Calculated properties

formula & space group & system & method & remark & result & lab value \\
\hline
niobium molybdenum chloride NbMoCl$_6$ & P1 & - & r2SCAN+U+rVV10 & - & atomic volume 24 A^3/atom & - \\
silver cadmium oxide AgCdO$_2$ & C2/m & - & r2SCAN meta-GGA & - & atomic volume 13 A^3/atom & - \\
monoclinic Cl6OSeW & C2 & - & r2SCAN+rVV10 & - & calculated band gap E$_g$ 0.7 eV & - \\
NaBF4 & P6222 & - & GW (G0W0 from r2SCAN) & - & calculated band gap E$_g$ 13.7 eV & - \\
LiGaS2 & I-42d & - & r2SCAN+rVV10 & - & density ρ 2.97 g/cc; energy relative to the most stable decomposition products -97 meV/atom; E$_{coh}$ per atom 3.89 eV/atom & LiGaS2 (Pna21): density = 2.94 g/cm³ (calculated X-ray density) \\
L12 Pt$_3$Lu & - & - & PET-OMAD-S (machine-learned potential) & - & atomic volume 16 A^3/atom & volume = 16.33 Å³/atom (diffraction) \\
platinum gallium arsenide Pt$_3$Ga$_5$As & I$\bar{4}$m2 & - & DFT (PBEsol) & - & ΔE$_f$ -0.5 eV/atom & - \\
zirconium selenide ZrSe$_3$ & P2$_1$/m & - & diffusion Monte Carlo on cohesion (with LDA's fixed nodes) & - & DMC atomization energy per atom 4.62 eV/atom & - \\
tetragonal F8LuNp & P422 & - & r2SCAN meta-GGA & the magnetic order is undecided & net magnetization 0.2 μ_B/atom & - \\
cerium magnesium fluoride CeMgF$_6$ & P4$_2$/m & - & r2SCAN+U & - & density ρ 4.68 g/cc; energy relative to the most stable decomposition products 36 meV/atom & - \\
cobalt zirconium silicide Co$_2$ZrSi$_2$ & I4/mmm & external pressure of 5 GPa & DFT (PBEsol) & - & elastic stiffness c33 379.9 GPa; elastic stiffness c44 133.2 GPa; ν$_{VRH}$ 0.261; aggregate compressional wave velocity V$_P$ 7.541 km s⁻¹; speed of sound (shear waves, polycrystal) 4.289 km s⁻¹; Debye temperature from elastic constants 606.2 K & - \\
magnesium cadmium sulfide MgCd$_2$S$_3$ & I$\bar{4}$m2 & - & DFT (PBEsol) & - & lowest zone-centre optic mode frequency (negative when imaginary) 49.11 cm⁻¹; average κ$_L$ at 300 K 9.002 W/m-K; lattice thermal conductivity perpendicular to the c axis at 300 K 10.04 W/m-K; Tr(κ$_L$)/3 at 300 K with zero isotopic mass variance 9.255 W/m-K & - \\
HfSiC$_2$ & R3m & - & HSE06@PBE & - & calculated band gap E$_g$ 2.1 eV & - \\
Li$_2$KAsO$_4$ & I$\bar{4}$2m & - & DFT (PBEsol) & - & static ε$_r$ 7 & - \\
ScZr3Cd4 & Im-3m & - & DFT (PBE) & - & density ρ 7.28 g/cc; energy relative to the most stable decomposition products 57 meV/atom; E$_{coh}$ per atom 3.33 eV/atom; total density of states (TDOS) at E$_F$ 0.93 per eV per atom & - \\
rutile GeO$_2$ & - & - & DFT (PBEsol) & without LO-TO splitting & top zone-centre optical mode 817 cm⁻¹ & highest zone-centre phonon = 873 cm⁻¹ (rutile-type, 300 K, micro-Raman spectroscopy) \\
ordered Rb$_{0.5}$K$_{0.5}$Te & Pmc2$_1$ & - & r2SCAN+rVV10 & - & density ρ 4.28 g/cc; energy relative to the most stable decomposition products 6 meV/atom; E$_{coh}$ per atom 2.71 eV/atom & - \\
potassium sodium antimonide KNa$_2$Sb & Fm$\bar{3}$m & external pressure of 1.5 GPa & DFT (PBEsol) & - & lowest zone-centre optic mode frequency (negative when imaginary) 105.4 cm⁻¹; average κ$_L$ at 300 K 2.002 W/m-K; Tr(κ$_L$)/3 at 300 K with zero isotopic mass variance 2.006 W/m-K & - \\
B1 MgSe & - & - & DFT (PBEsol) & - & mean electronic dielectric constant ε$_∞$ 6.634; average κ$_L$ at 300 K 11.93 W/m-K; Tr(κ$_L$)/3 at 300 K with zero isotopic mass variance 12.29 W/m-K; directionally averaged long-wavelength refractive index 2.576; Δn (n$_e$ − n$_o$) 0.000 & electronic permittivity = 5.9 (rock salt), refractive index = 2.48 (halite type, at 589 nm) \\
CuZn alloyed with 3.2% Be occupying Zn sites & - & - & VASP (PBEsol), unrelaxed & - & slip-plane APB energy 129 mJ/m²; cross-slip plane antiphase boundary energy 137 mJ/m²; lattice parameter change on solute addition -0.369 % & - \\
wurtzite GaN & P63mc & -1% biaxial strain in the (0001) plane & DFT (PBEsol) & - & Debye temperature from elastic constants 616.6 K & unstrained GaN (P63mc): Debye temperature = 600 K (298 K) \\
manganese molybdenum oxide MnMoO$_4$ & I$\bar{4}$ & - & r2SCAN+U+rVV10 & - & net magnetization 0.0 μ_B/atom & - \\
rock-salt SrO & - & (001)-plane biaxial strain: -3%, cell clamped out of plane & GW (G0W0 from PBE) & - & calculated smallest direct gap 4.843 eV & unstrained SrO (NaCl type, Fm-3m): smallest direct gap = 5.79 eV (single crystal, 2 K, direct gap at X point) \\
ZrCu$_2$In intermetallic & Fm$\bar{3}$m & - & AM05 & - & atomic volume 16 A^3/atom & volume = 16.15 Å³/atom (diffraction) \\